Compound & Space group & Case & Functional & Remark & Result & experimental value \\
\hline
MgSe & R3m & I substituting for Se (site 3 of 3), 1 in 12 & HSE & - & theoretical maximum gap around the Fermi energy 2.315 eV; theoretical energy gap between occupied and unoccupied states 0.386 eV; total magnetization of the cell 0.999 μB; maximum spin magnetic moment on a single atom 0.028 μB & undoped MgSe (zincblende, F-43m): band gap 4.0 eV \\
scandium aluminum tungsten oxide Sc3Al3WO12 & #146 & neutral interstitial O, 38-atom supercell & HSE & - & theoretical maximum gap around the Fermi energy 1.982 eV; theoretical energy gap between occupied and unoccupied states 0.227 eV; total magnetization of the cell 2 μB; maximum spin magnetic moment on a single atom 0.760 μB & - \\
palmierite-type Ba3Nb2O8 & R-3m & Se substituting for Nb, 1 in 4 & r²SCAN & - & theoretical maximum gap around the Fermi energy 2.017 eV; theoretical energy gap between occupied and unoccupied states 0.598 eV & - \\
BaAg2SiSe2Te2 & #5 & - & r²SCAN & - & theoretical maximum gap around the Fermi energy 0.647 eV; theoretical energy gap between occupied and unoccupied states 0.647 eV & - \\
Ga7AlP6As2 & #35 & B replacing Ga (site 5 of 5), B doping level: 14.3% & GW (G0W0@HSE06) & - & theoretical maximum gap around the Fermi energy 1.736 eV; theoretical energy gap between occupied and unoccupied states 1.736 eV & - \\
In2Al5P2As5 & #8 & neutral As vacancy defect (site 4 of 5), 42-atom supercell & DD-RSH-CAM & doubtful & theoretical maximum gap around the Fermi energy 0.533 eV; theoretical energy gap between occupied and unoccupied states 0.533 eV; total magnetization of the cell 1 μB & - \\
tetragonal strontium titanate & #140 & Re replacing Ti, 1/8 substitution & GGA-PBEsol & doubtful: the moment doesn't fit the electron count, so bands are partly filled on this k-mesh & theoretical maximum gap around the Fermi energy 1.324 eV; theoretical energy gap between occupied and unoccupied states 0.000 eV & undoped SrTiO3 (perovskite, I4/mcm): band gap 3.22 eV (single crystal, 8 K, photoluminescence) \\
zirconia & #137 & Pt replacing Zr, 1/16 substitution & HSE & - & theoretical maximum gap around the Fermi energy 4.099 eV; theoretical energy gap between occupied and unoccupied states 4.099 eV & undoped ZrO2 (tetragonal, P42/nmc): band gap 5.8 eV \\
Bi2OS2 & #36 & neutral S vacancy defect (9-fold site), 30-atom supercell & PBE0+SOC & - & theoretical maximum gap around the Fermi energy 1.299 eV; theoretical energy gap between occupied and unoccupied states 1.299 eV & undoped Bi2OS2 (tetragonal layered, CeOBiS2 type, P4/nmm): band gap 0.99 eV (powder, diffuse reflectance) \\
Cd3Zn4S3Te4 & #160 & Se replacing S (site 2 of 3), 1/9 substitution & CAM-B3LYP & - & theoretical maximum gap around the Fermi energy 3.168 eV; theoretical energy gap between occupied and unoccupied states 3.168 eV & - \\
strontium lead telluride Sr3PbTe4 & #123 & neutral Sr-on-Pb antisite defect, 32-atom supercell & HSE & - & theoretical maximum gap around the Fermi energy 2.080 eV; theoretical energy gap between occupied and unoccupied states 2.080 eV & - \\
magnesium mercury zinc sulfide MgHgZn4S6 & #156 & - & AM05 & - & theoretical maximum gap around the Fermi energy 1.143 eV; theoretical energy gap between occupied and unoccupied states 1.143 eV & - \\
beryllium mercury sulfide BeHgS2 & #160 & Al replacing Hg, 1/13 substitution & HSE & - & theoretical maximum gap around the Fermi energy 1.831 eV; theoretical energy gap between occupied and unoccupied states 0.000 eV & - \\
Ge8S3Se3Te2 & #8 & - & DFT-LDA & - & theoretical maximum gap around the Fermi energy 0.815 eV; theoretical energy gap between occupied and unoccupied states 0.815 eV & - \\
magnesium cadmium indium oxide MgCdIn4O8 & #160 & neutral O vacancy defect (next to 3 In and 1 Mg), 28-atom supercell & HSE & - & theoretical maximum gap around the Fermi energy 0.763 eV; theoretical energy gap between occupied and unoccupied states 0.763 eV & - \\
cesium barium tin telluride Cs2BaSn2Te4 & #12 & neutral interstitial Ba, 27-atom supercell & HSE & - & theoretical maximum gap around the Fermi energy 1.158 eV; theoretical energy gap between occupied and unoccupied states 1.158 eV & - \\
corundum-type indium oxide & - & - & HSEsol & - & theoretical maximum gap around the Fermi energy 2.626 eV; theoretical energy gap between occupied and unoccupied states 2.626 eV & optical gap 3.7 eV (corundum (α)) \\
Sn2SSe3 & #31 & neutral Sn vacancy defect (next to 2 S and 4 Se), 24-atom supercell & HSE06+D3(BJ) & - & theoretical maximum gap around the Fermi energy 0.914 eV; theoretical energy gap between occupied and unoccupied states 0.914 eV & - \\
monoclinic lanthanum vanadate & - & Ru replacing vanadium, 1/4 substitution & optB88-vdW & doubtful & theoretical maximum gap around the Fermi energy 1.395 eV & undoped LaVO4 (monoclinic monazite, P21/c): band gap 3.4 eV (powder, 300 K, diffuse reflectance) \\
SbAlTe3 & #2 & Hf replacing Sb, 1/6 substitution & HSE & - & theoretical maximum gap around the Fermi energy 0.207 eV; theoretical energy gap between occupied and unoccupied states 0.000 eV & - \\
Cd4Zn2S3Te3 & P1 & neutral S vacancy (next to 3 Cd and 1 Zn), 24-atom cell & r²SCAN & - & theoretical maximum gap around the Fermi energy 1.044 eV; theoretical energy gap between occupied and unoccupied states 1.044 eV & - \\
potassium thallium sulfide KTlS3 & #9 & Se replacing S (next to 2 S), 1/24 substitution & HSE & - & theoretical maximum gap around the Fermi energy 1.769 eV; theoretical energy gap between occupied and unoccupied states 1.769 eV & - \\
indium gallium nitride In2GaN3 & #157 & neutral In vacancy defect (site 2 of 2), 36-atom supercell & HSE12s & - & theoretical maximum gap around the Fermi energy 0.440 eV; total magnetization of the cell 3 μB; maximum spin magnetic moment on a single atom 0.577 μB & - \\
LaPS & #62 & - & HISS & - & theoretical maximum gap around the Fermi energy 0.907 eV; theoretical energy gap between occupied and unoccupied states 0.907 eV & - \\